We ran r2SCAN on Cu2AlSe2S (Cc) and found that its C_V at 50 K is 41.4 J/(mol K), its C_V at 100 K is 85.8 J/(mol K), its C_V at 200 K is 124.2 J/(mol K), its C_V at 298 K is 136.8 J/(mol K), its C_V at 600 K is 146.4 J/(mol K) and its C_V at 1000 K is 148.2 J/(mol K).
Experimentally, MnAs (P63/mmc) has a Sommerfeld coefficient of 7.96 mJ/(mol K²) (below 8 K, from the heat capacity, on a polycrystal) and a density of 6.18 g/cm³. We ran r2SCAN on α-MnAs (P6_3/mmc) and found that its energy above the ground-state hull is 0.0 meV per atom, its cohesion energy is 3.50 eV per atom, its DOS at the Fermi level is 0.40 per eV per atom, its bare Sommerfeld coefficient is 1.86 mJ/(mol K²) and its crystal density is 6.22 g cm⁻³.
When Tl2CuCrS4 (Fddd) is calculated with r2SCAN, the energy above the ground-state hull is 57 meV per atom, the cohesion energy is 3.46 eV per atom, the DOS at the Fermi level is 0.27 per eV per atom, the bare Sommerfeld coefficient is 5.04 mJ/(mol K²), the crystal density is 5.59 g cm⁻³ and the ΔH_f (incl. SOC) is -0.498 eV per atom.
When Hf3CrAl3Ge2 (P-62m) is calculated with r2SCAN, the energy above the ground-state hull is 103 meV per atom, the cohesion energy is 5.00 eV per atom, the DOS at the Fermi level is 0.68 per eV per atom, the bare Sommerfeld coefficient is 14.31 mJ/(mol K²), the crystal density is 8.87 g cm⁻³ and the ΔH_f (incl. SOC) is -0.439 eV per atom.
When Ca3Ga3SbSi2O14 (P321) is calculated with r2SCAN, the C_V at 50 K is 69 J/(mol K), the C_V at 100 K is 175 J/(mol K), the C_V at 200 K is 322 J/(mol K), the C_V at 298 K is 409 J/(mol K), the C_V at 600 K is 515 J/(mol K) and the C_V at 1000 K is 552 J/(mol K).
When FeGa3 is calculated with r2SCAN, the excess volume relative to the pure elements is -10.42 %, the Δ_fH is -39.76 kJ/mol, the energy above competing phases is -15.20 kJ/mol, the tensile modulus is 187.100 GPa, the B_0 is 118.3 GPa and the modulus of rigidity (G) is 75.7 GPa.
When La2CoAg (P21/m) (+1.5% uniaxial strain along [010]) is calculated with PBEsol+DMFT, the γ_el is 7.008 mJ/(mol K²).
When ScGaO3 (C2/m) is calculated with r2SCAN, harmonic, the upper edge divided by lower edge of the lowest-frequency gap in the r2SCAN phonon spectrum (set to 1 without a gap) is 1, the r2SCAN ZPE is 71.3 meV per atom and the r2SCAN vibrational entropy at 298 K is 85.0 J/(mol K).
When Mg2CuZn (Cmcm) is calculated with r2SCAN, the energy above the ground-state hull is 66 meV per atom, the cohesion energy is 2.29 eV per atom, the DOS at the Fermi level is 0.23 per eV per atom, the bare Sommerfeld coefficient is 2.20 mJ/(mol K²) and the crystal density is 4.43 g cm⁻³.
When LaAu2In (P6_3/mmc) is calculated with r2SCAN, the energy above the ground-state hull is 12 meV per atom, the cohesion energy is 4.07 eV per atom, the DOS at the Fermi level is 0.55 per eV per atom, the bare Sommerfeld coefficient is 5.16 mJ/(mol K²), the crystal density is 11.27 g cm⁻³ and the ΔH_f (incl. SOC) is -0.786 eV per atom.
We ran r2SCAN on HfTiAs (I4/mmm) and found that its energy above the ground-state hull is 6 meV per atom, its cohesion energy is 5.63 eV per atom, its DOS at the Fermi level is 0.44 per eV per atom, its bare Sommerfeld coefficient is 3.09 mJ/(mol K²), its crystal density is 9.67 g cm⁻³ and its ΔH_f (incl. SOC) is -0.989 eV per atom.
We ran PET-MAD, harmonic, on a structure that the potential relaxed and DFT didn't on SrSnO (C2/m) and found that its upper edge divided by lower edge of the lowest-frequency gap in the phonon spectrum computed with a machine-learning force field (1 without a gap) is 1, its E_ZP (ML potential) is 34.7 meV per atom and its vibrational contribution to the entropy at T = 298 K (ML potential) is 100.2 J/(mol K).